Computed values

DFT (LDA) predicts that Mo3Ru (space group P4/mmm) has a volume of 14.6 A^3/atom.
r2SCAN+U predicts that La2CoPdO6 (space group P21/c) has a Vzz(La) of -11.4 ×10²¹ V/m², a lanthanum electric field gradient (EFG) asymmetry parameter of 0.42, an absolute value of the nuclear quadrupole coupling constant of lanthanum of 57.0 MHz, a highest ν_NQR(La) of 12.0 MHz, a Vzz(Co) of 8.70 ×10²¹ V/m² and a cobalt electric field gradient (EFG) asymmetry parameter of 0.26.
DFT (r2SCAN) gives Al5PdY3 (space group P-62m) a density of states at the Fermi level of 0.29 per eV per atom.
r2SCAN+rVV10 with HSE06 band edges gives the Cd_{Hg} defect in ordered Hg0.25Cd0.75Se (space group P-43m) (optimal growth conditions for forming the defect) a formation energy at the VBM for charge state 0 of -0.06 eV.
DFT (r2SCAN) gives Pd2HfY (space group R-3m) an optical absorption per unit volume of a small spherical particle in water between 400 and 700 nm of 22 μm²/μm³ and an optical absorption per unit volume of a small spherical particle in water between 700 and 1350 nm of 6.1 μm²/μm³.
DFT (r2SCAN) predicts that Pt2Sr3Ge4 (space group C2/m) has an elastic constant C11 of 94.5 GPa, an elastic constant C12 of 48.2 GPa, an elastic constant C13 of 48.7 GPa, an elastic constant C22 of 122 GPa, an elastic constant C23 of 54.9 GPa and an elastic constant C33 of 109 GPa.
DFT (r2SCAN) gives Ag2CaGeS4 (space group I222) (remark: without LO-TO splitting) a highest optical phonon frequency at Γ of 387 cm-1.
DFT (r2SCAN) predicts that Sc11Rh4Al9 (space group Cmmm) has a plasma frequency of 2.56 eV, a √⟨v_F²⟩ of 3.16 ×10⁵ m/s, a λ × ρ0 of 27.5 ×10⁻¹⁶ Ω m², an ωp,min of 1.38 eV, a max. plasma freq. of 3.68 eV and a ρ0λ along the best axis of 15.5 ×10⁻¹⁶ Ω m².
DFT (r2SCAN) gives La3Mg3Al8 (space group Immm) a mean atoms-in-molecules (AIM) charge on La of 1.22 e, a mean atoms-in-molecules (AIM) charge on Mg of 1.12 e and a mean atoms-in-molecules (AIM) charge on Al of -0.88 e.
DFT (r2SCAN) gives SnCd3S3Se (space group P4/mmm) (using the Cd3ZnS3Se cell parameters) an optical reflectance for 589 nm light of 38.93 %, a refractive index n (λ = 589 nm) of 3.138, a k (589 nm) of 1.852, a refractive index n (λ = 193 nm) of 1.486 and a k (193 nm) of 2.007.
r2SCAN with spin–orbit coupling gives NiHfSi (space group Pnma) (remark: The undoped crystal's own electrons and holes change the coefficient by 10 μV/K or more up to 10²⁰ per cm³ at 300 K, up to 10²¹ at 600 K and up to 10²¹ at 900 K, and the second set's often at heavier doping and lower temperature too. Those values, of which some even have their sign reversed, hang on the overlap, and on giving electrons and holes the same relaxation time. HSE06 gives these bands no gap) an intrinsic σ/τ along the a axis at 300 K of 20 ×10¹⁸ per Ω m s, an intrinsic σ/τ along the a axis at 600 K of 24 ×10¹⁸ per Ω m s, an intrinsic σ/τ along the a axis at 900 K of 29 ×10¹⁸ per Ω m s, a ratio of b-axis electrical conductivity to relaxation time at 300 K without doping of 29 ×10¹⁸ per Ω m s, a ratio of b-axis electrical conductivity to relaxation time at 600 K without doping of 37 ×10¹⁸ per Ω m s and a ratio of b-axis electrical conductivity to relaxation time at 900 K without doping of 48 ×10¹⁸ per Ω m s.
DFT (r2SCAN) gives a (100)-oriented Ga2AuSc2 surface (space group P4/mbm) (top layer half a plane of Au, then Ga) an average surface stress (fxx + fyy)/2 (positive in tension) of 1.5 N/m.
WC predicts that Mg2CaS3 (space group Immm) has a calculated band gap of 2.95 eV.
DFT (r2SCAN) predicts that Ga3Pt4TaCa2 (space group P-4m2) has an orbital-resolved DOS at EF for Ca 3d (eV⁻¹ per Ca atom) of 0.31, an orbital-resolved DOS at EF for Ta 5d (eV⁻¹ per Ta atom) of 1.48, an orbital-resolved DOS at EF for Pt 5d (eV⁻¹ per Pt atom) of 0.24, an orbital-resolved DOS at EF for Ga 4s (eV⁻¹ per Ga atom) of 0.046 and an orbital-resolved DOS at EF for Ga 4p (eV⁻¹ per Ga atom) of 0.43.
hybrid DFT (HSE06) predicts that CdP2 (space group I4122) has a calculated lowest direct bandgap of 2.17 eV. When CdP2 (P43212) is measured, the band gap is 2.02 eV (single crystal, 293 K).
r2SCAN with spin–orbit coupling gives ordered WSe0.5S1.5 (space group Pm) (remark: The undoped crystal's own electrons and holes change the coefficient by 10 μV/K or more up to 10¹⁸ per cm³ at 900 K, and the second set's often at heavier doping and lower temperature too. Those values hang on the gap, and on giving electrons and holes the same relaxation time. r2SCAN usually makes a gap too narrow. HSE06 gives these bands a gap of 1.39 eV) an intrinsic Seebeck coefficient along the direction of highest electrical conductivity at 600 K of -115 μV K⁻¹, an intrinsic Seebeck coefficient along the direction of highest electrical conductivity at 900 K of -89 μV K⁻¹, a zero-doping Seebeck coefficient at 600 K in the second most conductive principal direction of -105 μV K⁻¹, a zero-doping Seebeck coefficient at 900 K in the second most conductive principal direction of -81 μV K⁻¹, a Seebeck coefficient S of the undoped material at 600 K along the principal axis of lowest conductivity of -81 μV K⁻¹ and a Seebeck coefficient S of the undoped material at 900 K along the principal axis of lowest conductivity of -5 μV K⁻¹.
DFT (r2SCAN) predicts that SnTi3O8 (space group P2) has a u_rms(Ti) along a at 298 K of 0.066 angstrom, a root-mean-square displacement of titanium atoms along b at 298 K of 0.065 angstrom, a u_rms of Ti along c at 298 K of 0.063 angstrom, a u_rms(Sn) along a at 298 K of 0.057 angstrom, a root-mean-square displacement of tin atoms along b at 298 K of 0.059 angstrom and a u_rms of Sn along c at 298 K of 0.055 angstrom.
hybrid DFT (HSE06) predicts that BiPbS2F (space group P4/nmm) has a calculated band gap of 1.46 eV.
DFT (r2SCAN) gives AuTi4SiC2 (space group P-6m2) an enthalpy of formation of -0.80 eV/atom.
DFT (r2SCAN) gives a (11-20)-oriented CuAgSr surface (space group P-6m2) (8.9 Å thick) an electronic density of states near the Fermi level (within about 0.2 eV) of 0.434 states/eV per atom.
DFT (r2SCAN) predicts that IrEu2LiO6 (space group P21/c) has an Ir–O nearest-neighbor distance of 1.93 angstrom, a Li–O nearest-neighbor distance of 2.03 angstrom and a Eu–O nearest-neighbor distance of 2.34 angstrom.
DFT (r2SCAN) gives barium azide (space group P21/m) an αe of 5.28, a polaron binding energy for electrons of 176 meV, a Frohlich coupling strength for holes of 9.65 and an average LO phonon energy of 31 meV.
DFT (r2SCAN) gives Zn12Cu5Sc2 (space group R-3m) a mean atoms-in-molecules (AIM) charge on Sc of 1.57 e, a mean atoms-in-molecules (AIM) charge on Cu of -0.28 e and a mean atoms-in-molecules (AIM) charge on Zn of -0.14 e.
DFT (r2SCAN) predicts that SrPt5Ge3 (space group Cmcm) has a real part of the relative permittivity at 633 nm of -0.19 and a dielectric loss factor ε″ at 633 nm wavelength of 18.
r2SCAN+rVV10 gives BaSe2 (space group C2/m) a Ba 5p electron count per atom (filled states) of 6.0, a DOS-weighted average of E − E_VBM over occupied Ba 5p states of -12.87 eV, a Se 4p electron count per atom (filled states) of 4.8 and a DOS-weighted average of E − E_VBM over occupied Se 4p states of -2.35 eV.
DFT (r2SCAN) predicts that Chevrel phase Mo6CaS8 has a ρ of 5.16 g/cc, an energy relative to competing phases of -17 meV atom⁻¹, a cohesive energy (E_coh) of 5.00 eV/atom and a DOS at the Fermi level of 0.68 per eV per atom.
rVV10 predicts that C10H8Br2Cl2N2Pd (space group P-1) (remark: without LO-TO splitting) has a highest optical phonon frequency at Γ of 3137 cm-1.
r2SCAN+rVV10 gives OsRbCl2F6 (space group Pmmn) a Rb 4p electron count per atom (filled states) of 6.0, a DOS-weighted average of E − E_VBM over occupied Rb 4p states of -9.04 eV, an Os 5d electron count per atom (filled states) of 5.0, a DOS-weighted average of E − E_VBM over occupied Os 5d states of -4.34 eV, a Cl 3p electron count per atom (filled states) of 4.8 and a DOS-weighted average of E − E_VBM over occupied Cl 3p states of -3.17 eV.
DFT (r2SCAN) gives AgPd2Sc2 (space group P4/mbm) a density of states at the Fermi level of 0.71 per eV per atom.
r2SCAN with spin–orbit coupling predicts that ordered Hg0.5Zn0.5Se (space group Pna21) (remark: The undoped crystal's own electrons and holes change the coefficient by 10 μV/K or more up to 10¹⁸ per cm³ at 600 K and up to 10¹⁹ at 900 K, and the second set's often at heavier doping and lower temperature too. Those values, of which some even have their sign reversed, hang on the gap, and on giving electrons and holes the same relaxation time. r2SCAN usually makes a gap too narrow. HSE06 gives these bands a gap of 0.97 eV) has an intrinsic σ/τ along the a axis at 600 K of 0.038 ×10¹⁸ per Ω m s, an intrinsic σ/τ along the a axis at 900 K of 0.29 ×10¹⁸ per Ω m s and a ratio of b-axis electrical conductivity to relaxation time at 900 K without doping of 0.30 ×10¹⁸ per Ω m s.
r2SCAN+U predicts that NiCuF4 (space group Cmmm) has a mean atoms-in-molecules (AIM) charge on Cu of 1.47 e, a mean atoms-in-molecules (AIM) charge on Ni of 1.52 e and a mean atoms-in-molecules (AIM) charge on F of -0.75 e.
DFT (r2SCAN) gives GaTi3N (space group Cmcm) a root-mean-square Fermi velocity of 0.36 ×10⁶ m/s, a logarithmic moment ωln of the Eliashberg function of 27 meV, a coupling-weighted RMS phonon energy of 33 meV, a λ⟨ω²⟩ of 410 meV², a median phonon energy weighted by α²F(ω)/ω of 29 meV and a highest phonon energy ħω_max of 74 meV.